crystal & symmetry & case & observed & functional & remark & result \\
\hline
Hf₂Sn₂S₃Se₅ & P3m1 & neutral Sn-on-Hf antisite defect (site 1 of 2), cell size N_atoms = 36 & - & HSE & - & calculated maximum gap around the Fermi energy 0.614 eV; calculated E_gap (HOMO-LUMO) 0.614 eV \\
Na2LiAs2 & C2/m & - & - & r²SCAN & - & volume 21.5 A^3/atom \\
Sr3W5N12 & Ia-3d & - & - & r²SCAN & - & size of the N NMR quadrupolar coupling C_Q 0.362 MHz; highest NQR transition frequency for N 0.317 MHz \\
4H-carborundum & - & Ba-for-Si substitution, on the 2a site, fractional coordinates 0, 0, 0 & - & DD-RSH-CAM & - & zero-phonon energy for electron capture at a centre of charge 0 1.72 eV; lattice relaxation energy for electron capture by the 0 charge state 0.38 eV; mean phonon energy of the q → q − 1 electron-capture transition with q = 0 72 meV; lower bound on the HR factor for electron capture at charge 0 5.3; classical activation energy for non-radiative electron capture by a centre of charge 0 1.16 eV; luminescence band maximum for radiative capture of an electron by the defect with charge 0 1.33 eV \\
K2TlUBr6 & C2/m & - & - & r2SCAN+U & - & number of electrons in occupied 5f states per U atom 3.2; band center ε_5f − E_VBM of occupied U states -0.19 eV; number of electrons in occupied 4p states per Br atom 5.5; band center ε_4p − E_VBM of occupied Br states -3.36 eV \\
Sr4Au9Ga13 & P-6m2 & - & - & r²SCAN & - & average atomic basin volume of strontium from Bader analysis 18.8 Å3; average atomic basin volume of gold from Bader analysis 26.1 Å3; average atomic basin volume of gallium from Bader analysis 16.8 Å3 \\
TiTa₂Ru₃ & P4/mmm & - & - & r²SCAN & - & formation energy from the elements -0.52 eV atom⁻¹ \\
Hf₃CdHg₂Ga₆ & C2/m & pressure: 12 GPa & - & r²SCAN & - & a 9.719 Å; b lattice parameter 5.827 Å; lattice parameter c 7.000 Å; crystal density 12.31 g/cc; mean nearest-neighbour distance 2.821 Å; distance from mercury to the closest atom in its first coordination shell 2.830 Å \\
Pd₂Ni₂AgIn₅ & P3m1 & neutral In vacancy defect (site 4 of 5), cell size N_atoms = 30 & - & BEEF-vdW & - & density of states within about 0.4 eV of the Fermi energy 0.481 states/eV per atom \\
trigonal GST147 & - & - & - & r2SCAN+rVV10 & - & volume 31.7 A^3/atom \\
La₂Pt₄CuSi₃ & P4̄m2 & (112) slab, PtSi-terminated, with La₂Pt₂CuSi beneath & - & r²SCAN & - & displacement of surface platinum atoms away from the middle of the slab -0.33 Å; displacement of surface silicon atoms away from the middle of the slab -0.26 Å \\
SnHg₂ZnTe₄ & R3m & - & - & GGA-PBEsol & - & formation energy from the elements -0.13 eV atom⁻¹ \\
dicesium uranium hexabromide & Fm3̄m & - & - & rMS-RPBEl & - & largest local spin magnetic moment μ_spin 2.132 μB \\
Ni₄Ir₂Pt₃ & C2/m & - & - & r²SCAN & - & DOS at the Fermi level 0.96 per eV per atom \\
ScNi₂ & Fd3̄m & - & formation enthalpy -129 kJ/mol (powder, direct synthesis calorimetry) & r²SCAN & - & formation energy from the elements -0.49 eV atom⁻¹ \\
amorphous Sn80Si12W8 oxide & - & - & - & r2SCAN+rVV10 & a learned potential made the glass & specific heat capacity in the harmonic approximation at 500 K 0.458 J/g·K; specific heat capacity in the harmonic approximation at 600 K 0.476 J/g·K \\
CeZnSi & P6̄m2 & - & - & r²SCAN & - & average atomic basin volume of cerium from Bader analysis 22.2 Å3; average atomic basin volume of zinc from Bader analysis 18.7 Å3; average atomic basin volume of silicon from Bader analysis 23.8 Å3 \\
antifluorite dipotassium hexachloroplatinate & - & native Pt interstitial, in equilibrium with the competing phases the host would decompose into & - & r2SCAN+rVV10 with HSE06 band edges & further charges may be stable & formation energy (E_F = E_g/2) 1.70 eV \\
YMg5Pt2 & Immm & - & - & r²SCAN & - & shear modulus G 28.7 GPa; Young's modulus E 75.9 GPa; Poisson ratio 0.32; crystal density 5.99 g/cc; bulk modulus 70.4 GPa; universal anisotropy factor A_U 1.3 \\
Mg₈Bi & I4/mmm & - & - & r²SCAN & - & ρλ along the worst axis 15.2 ×10⁻¹⁶ Ω m² \\
ordered Mg₀.₂Cd₀.₈O & I4/mmm & - & - & r²SCAN & - & C11 233 GPa; C12 107 GPa; C13 110 GPa; C33 225 GPa; C44 59.5 GPa; C66 56.1 GPa \\
La₅AgSe₈ & I4̄ & - & - & r2SCAN+rVV10 & - & shortest Ag–Se distance 2.95 Å; shortest La–Se distance 3.00 Å \\
KAgZn₃O₄ & Cm & under biaxial strain of +2.4% in the (010) plane & - & GGA-PBEsol & - & softest optical mode frequency at q = 0 (negative if unstable) -76.27 cm^-1 \\
C18H11F & P21 & - & - & r2SCAN+rVV10 & - & fluorine electric field gradient (V_zz) 27.4 ×10²¹ V/m²; EFG asymmetry parameter η at the F site 0.19 \\